Simulation summary

crystal	space group	case	experiment	functional	remark	result
Ni8MgLaB2	P6/mmm, No. 191	-	-	r2SCAN	-	nearest neighbours (Ni–B) 1.97 Å; nearest neighbours (Ni–Ni) 2.48 Å; nearest neighbours (Mg–Ni) 2.83 Å; nearest neighbours (La–Ni) 2.86 Å
InGaP2(100) (P-4m2) [zincblende (110)]/CdSnP2(110) (I-42d) heterointerface	-	-	-	r2SCAN+rVV10 with HSE06 band edges	not checked against measurements	valence offset (film less substrate) -0.04 eV; conduction offset (film less substrate) 0.54 eV
SnCu2Te3	Cc, No. 9	-2% strain applied along the [001] axis	-	r2SCAN	-	volume 28.5 Å³/atom
lanthanum orthovanadate	P4/nbm, No. 125	at p = 3 GPa	-	HSE06	-	theoretical smallest direct gap 4.106 eV
CoAl(110) on an orthorhombic perovskite-type LaScO3(100) substrate	-	-	-	r2SCAN+rVV10	-	spacing 2.05 Å
Ga9Pd2Ca3	Immm, No. 71	-	-	r2SCAN	-	elastic constant (C44) 60.6 GPa; elastic constant (C55) 55.5 GPa; elastic constant (C66) 58.3 GPa
Ga4BAs5	R3m	-1% uniaxial strain along [11-20]	-	r2SCAN	-	theoretical smallest direct gap 0.188 eV
KHgI3·H2O	Pna2_1, No. 33	-	-	r2SCAN+rVV10	-	mean electron effective mass 0.34 m_e
Hg2GeSiAs4	I-4	As vacancy	-	r2SCAN+rVV10 with HSE06 band edges	further charges may be stable	unpaired electrons (charge 0) 1; unpaired electrons (charge -1) 0.00
Nb3Sc2Ge4(001)	Pnma, No. 62	top layer Nb, then 2 Ge	-	r2SCAN	-	work function 4.19 eV
Tl2Te3O7(01-2)	P-1, No. 2	-	-	r2SCAN	-	surface ionization energy 6.19 eV
BiMnB2O6	P-1, No. 2	-	-	r2SCAN+U	-	mean Bader charge (Bi) 2.09 e; mean Bader charge (Mn) 1.92 e; mean Bader charge (B) 2.41 e; mean Bader charge (O) -1.47 e
Zn2SnSiN4	I-4	at 300 K	-	r2SCAN	-	lattice thermal conductivity 41 W/(m K); isotopically pure lattice thermal conductivity 45 W/(m K); lattice thermal conductivity in 100 nm grains 12 W/(m K); lattice thermal diffusivity 17 mm²/s; isochoric heat capacity 2.45 MJ/(m³ K); heat capacity weighted anharmonic linewidth percent of frequency 0.76
BiYSe3	R3m, No. 160	-	-	r2SCAN+rVV10	-	shear modulus 21 GPa; Young's modulus 51 GPa
SnMnFe2	I4mm, No. 107	-	-	r2SCAN	-	plasma frequency 1.66 eV; rms Fermi velocity 1.78 ×10⁵ m/s; resistivity times mean free path 37.3 ×10⁻¹⁶ Ω m²; lowest plasma frequency 1.58 eV; highest plasma frequency 1.69 eV; resistivity times mean free path along best axis 36.5 ×10⁻¹⁶ Ω m²
VCuCl4	P2/m, No. 10	-	-	r2SCAN+U+rVV10	-	layer work function 6.04 eV; layer net moment 2 μB per formula unit; layer thickness between outermost nuclei 2.90 Å; layer spacing in the crystal 5.74 Å; shortest contact between layers 3.58 Å
VKO2F2	P2_1/m, No. 11	-	-	r2SCAN	-	electron mass (along b) 0.83 m_e
NaSb	P2_1/c, No. 14	-	a = 6.8, b = 6.34, c = 12.48 Å (experimental cell quoted from Crystal Structures 1, on the paper's own axes)	r2SCAN	-	lattice constant a 6.788 Å; lattice constant b 6.325 Å; lattice constant c 12.472 Å; cell angle β 117.29 degrees
CeCa2Br6	C2/m, No. 12	-	-	r2SCAN+rVV10	-	energy above hull 46 meV/atom; cohesive energy 4.11 eV/atom; density 3.89 g/cm³
Pt14PdSb	Cmmm, No. 65	-	-	r2SCAN	-	interband ε2 (3 eV) 12; interband ε2 (5 eV) 6.0
InFe2Zr2	Cmmm, No. 65	-	-	r2SCAN	-	electrons per atom (filled shells, In 5p) 2.4; band centre from the Fermi level (filled shells, In 5p) -2.49 eV
Au6Sr5	Cmmm, No. 65	-	-	r2SCAN	-	states at the Fermi level 0.41 per eV per atom
InZr3	Pm-3m, No. 221	-	-	r2SCAN	-	bulk modulus 100 GPa
Ti5SiSb2H2	I4/mcm, No. 140	-	-	r2SCAN	-	volume 14.1 Å³/atom